{"formula": "TaW2Nb", "sg": "Pmmm", "xc": "DFT (PBE)", "remark": "without LO-TO splitting", "highest Γ-point phonon frequency [cm⁻¹]": 247}
{"formula": "WTiN", "sg": "Pmn21", "xc": "PET-OMat-S (machine-learned potential)", "remark": "without LO-TO splitting", "highest Γ-point phonon frequency [cm⁻¹]": 632}
{"formula": "calcium metavanadate", "sg": "C2/m", "xc": "DFT (r2SCAN)", "remark": "without LO-TO splitting", "highest Γ-point phonon frequency [cm⁻¹]": 1001, "measured": "highest zone-centre phonon = 958 cm⁻¹ (powder, Raman spectroscopy)"}
{"formula": "L12 ScAl3", "sg": "Pm-3m", "xc": "DFT (PBEsol)", "remark": "without LO-TO splitting", "highest Γ-point phonon frequency [cm⁻¹]": 338}